Q: What does r²SCAN give for Sn2Ag2Sr in I4/mmm?
A: The electrons per atom (filled shells, Ag 4d) is 9.8, the band centre from the Fermi level (filled shells, Ag 4d) is -5.00 eV, the electrons per atom (filled shells, Sn 5s) is 1.6, the band centre from the Fermi level (filled shells, Sn 5s) is -7.46 eV, the electrons per atom (filled shells, Sn 5p) is 3.4 and the band centre from the Fermi level (filled shells, Sn 5p) is -2.41 eV.

Task: estimate the PBEsol+DMFT at 600 K with a fixed double counting result for Pd5La in P6/mmm (double counting: fixed, bands: pbesol, kelvin: 600).
Answer: magnetic ions' share of the states at the poorer edge of the gap by DMFT, taken as 0 if there is no gap or a wide band sets it 0.00 %

Q: What does SCAN0 give for PdGa2F8 in C2/m?
A: The theoretical smallest direct gap is 4.024 eV.

Task: estimate the r²SCAN result for SnMnCa in P4/nmm (for T = 300 K).
Answer: median free path (heat carriers) 38 nm, median speed (heat carriers) 2.3 km/s and median lifetime (heat carriers) 16 ps

Task: estimate the r²SCAN result for Ti3Ni5P4 in Pm.
Answer: shear modulus 87.8 GPa, Young's modulus 230 GPa, Poisson ratio 0.31, density 6.47 g/cm³, hydrostatic bulk modulus 199 GPa and universal anisotropy index 0.11

Q: What does r²SCAN give for SnZnSr in P63/mmc?
A: The shear modulus is 34.2 GPa, the Young's modulus is 81.3 GPa, the Poisson ratio is 0.19, the density is 5.33 g/cm³, the hydrostatic bulk modulus is 40.8 GPa and the universal anisotropy index is 0.56.

Task: estimate the r²SCAN result for AuMg3N in Pm-3m.
Answer: states at the Fermi level 0.26 per eV per atom

Task: estimate the r²SCAN result for Sc2ZrAl6 in P6/mmm.
Answer: states at the Fermi level per eV per atom of its element (Sc 3d) 0.54, states at the Fermi level per eV per atom of its element (Zr 4d) 0.60 and states at the Fermi level per eV per atom of its element (Al 3p) 0.14

Task: estimate the r2SCAN with spin–orbit coupling result for electrons in InGeSe3 in P-31m.
Answer: Seebeck coefficient at 600 K (doping 1e+18 per cm³) -338 μV/K, Seebeck coefficient at 600 K (doping 1e+19 per cm³) -157 μV/K and Seebeck coefficient at 600 K (doping 1e+20 per cm³) -53 μV/K

Q: What does HSE give for LiYSe2 in P-3m1?
A: The theoretical smallest direct gap is 3.145 eV.

Q: What does r2SCAN+rVV10 give for Pt(111) on HfSiO4(100) (zircon structure) (remark: this method failed a lab check: a work of adhesion's change between two substrates)?
A: The work of separation is 0.91 J/m², the work of adhesion (at most twice the metal's surface energy) is 0.91 J/m² and the contact angle is 125 degrees.

Task: estimate the HSE12 result for ZnCo2W in P4/mmm.
Answer: bulk modulus 233 GPa

Task: estimate the r2SCAN+rVV10 result for TiTaNbMo6 in P312 (remark: doubtful: it includes the strain energy of another functional's geometry).
Answer: energy of mixing from TiTa2Mo6 and TiNb2Mo6 in the P-31m structure 0.204 meV/atom

Task: estimate the HSE06 with spin–orbit coupling result for electrons in TiCu2S3 in C2/m.
Answer: highest power factor over relaxation time (300 K) 8.3 ×10¹⁰ W/(m K² s), highest power factor over relaxation time (600 K) 18 ×10¹⁰ W/(m K² s) and highest power factor over relaxation time (900 K) 23 ×10¹⁰ W/(m K² s)

Task: estimate the GGA-PBEsol result for InCr2B2 in Cmmm (uniaxially strained by +4.5% along [010], zero transverse strain).
Answer: lowest optical phonon at the zone centre (negative if imaginary) 91.91 cm⁻¹

Q: What does r2SCAN+rVV10 give for HgCu2I3Br in Cm?
A: The field gradient Vzz (Cu) is 0.41 ×10²¹ V/m², the field gradient's asymmetry (Cu) is 0.97, the quadrupole coupling size (Cu) is 2.19 MHz, the highest NQR line (Cu) is 1.26 MHz, the field gradient Vzz (Br) is -19.4 ×10²¹ V/m² and the field gradient's asymmetry (Br) is 0.49.

Task: estimate the optB88-vdW result for Cu3Bi in P63/mmc (on the lattice of Cu3Sn).
Answer: theoretical band gap 0.00 eV

Task: estimate the r2SCAN+D3(BJ) result for CeHI2 in P63/mmc.
Answer: largest spin moment on one atom 0.975 μB

Q: What does HSE give for a (010) slab of gallium tantalate (GaTaO4) in Pbcn (11.6 Å slab)?
A: The theoretical band gap is 4.83 eV.
As measured, bulk GaTaO4 (P2/c) has a band gap of 4.61 eV (powder, diffuse reflectance).

Task: estimate the r2SCAN with spin–orbit coupling result for AuCsTe3 in C2/c.
Answer: valence spin splitting 0.00 meV, valence spin splitting coefficient α 0.00 eV Å, conduction spin splitting 0.00 meV and conduction spin splitting coefficient α 0.00 eV Å

Task: estimate the r2SCAN+rVV10 result for ZrCs2P2 in Ibam.
Answer: volume 37.2 Å³ per atom

Q: What does r²SCAN give for ZrHfCN in R3m?
A: The plasma energy in r2SCAN is 6.68 eV, the resistivity at 300 K of a square wire 8 nm wide in r2SCAN is 25.8 μΩ cm, the phonon-limited resistivity at 77 K by Ziman's formula in r2SCAN is 0.93 μΩ cm, the Drude lifetime of the electrons at 300 K in r2SCAN is 9.2 fs, the rise of the phonon-limited resistivity with temperature at 300 K in r2SCAN is 0.468 % per K and the ratio of the highest to the lowest resistivity by direction is 1.07.

Task: estimate the GGA-PBEsol result for cubic sodium antimonide (-0.5% [001] uniaxial strain).
Answer: volume 25.7 Å³ per atom
As measured, unstrained Na3Sb (P63/mmc) has a volume of 29.48 Å³/atom (diffraction).

Q: What does r²SCAN give for K2TeBrCl5 in I4mm (-2.4% [100] uniaxial strain)?
A: The energy relative to the unstrained cell is 1.207 meV/atom and the uniaxial stress, positive in tension is -0.565 GPa.